DFT results

crystal, space group, case, functional, remark, result, experiment
ZrReNi₂B₂, Cmmm, -, DFT (r2SCAN), -, heat of formation -0.50 eV per atom, -
K2Na2WO5, C2/c, "element: Na, temperature: 600, vacancies: 2", "PET-MAD, by classical dynamics", an upper limit, log₁₀ of the sodium self-diffusion coefficient (or its upper limit) from molecular dynamics with a universal machine-learning potential at 600 K with 2% of Na sites vacant -7.66 cm²/s; log₁₀ Na-ion conductivity (or upper bound) at 600 K with 2% Na vacancies from MD with a universal interatomic potential -3.10 S/cm, -
tetragonal ZrH₂, -, -, DFT (PBE), -, C33 153.6 GPa; C44 36.30 GPa; Hill-averaged Poisson ratio 0.384; longitudinal sound velocity v_l (polycrystalline) 5.614 km s⁻¹; aggregate shear-wave velocity V_S 2.435 km s⁻¹; Θ_D (elastic) 391.0 K, -
AcZn₃N₃, R3̄, -, hybrid DFT (HSE06), -, theoretical direct band gap 1.91 eV; ρ_calc 7.64 g/cm3; decomposition energy ΔE_d (compound minus competing phases) 104 meV per atom, -
monoclinic Tb₂O₃, -, -, DFT (r2SCAN), -, ρ_calc 8.70 g/cm3; decomposition energy ΔE_d (compound minus competing phases) 25 meV per atom, density = 8.561 g/cm³ (monoclinic)
Ba₃CrPaO₇, I4mm, -, "the learned potential PET-OMATPES, at its own relaxed structure and not DFT's", -, "V_0 (MLIP-relaxed structure) 16.39 Å³ per atom; formation energy ΔE_f with structures relaxed and evaluated by a machine-learned interatomic potential -3.186 eV per atom; formation energy with respect to competing phases, with relaxations and energies from the same ML interatomic potential 68 meV per atom", -
K₂Mg₃SiP₄, C222, -, hybrid DFT (HSE06), -, theoretical band gap 1.99 eV, -
CsInO₂, P6₃/mmc, pressurized to 16 GPa, DFT (PBE), -, hole eff. mass (directional harmonic avg.) 0.970 mₑ, -
Tl₃AgTe₂, P2₁/m, -, r2SCAN+rVV10, -, cell volume per atom 30.5 Å³ per atom, Tl3AgTe2 (P21/c): volume = 30.15 Å³/atom (diffraction)
Tl2Cu8S7, I-4m2, -, "the learned potential PET-MAD, at its own relaxed structure and not DFT's", -, "V_0 (MLIP-relaxed structure) 17.95 Å³ per atom; formation energy ΔE_f with structures relaxed and evaluated by a machine-learned interatomic potential -0.315 eV per atom; formation energy with respect to competing phases, with relaxations and energies from the same ML interatomic potential -3 meV per atom", -
CdNiO₂, R3̄m, -, "r2SCAN+U, averaged at 300 K", -, average effective mass of holes 1.94 mₑ, -
Cr2TcO6, P42/mnm, -, r2SCAN+U, -, heat of formation -2.05 eV per atom, -